1. pilsenite (Bi4Te3) in R-3m: vdW-DF-cx V/N 33.7 Å³ per atom [measured: volume = 34.22 Å³/atom (diffraction)]
2. CaAl2O4 in R3m: r2SCAN meta-GGA V/N 19.0 Å³ per atom [measured: CaAl2O4 (P21/c): volume = 12.73 Å³/atom (diffraction)]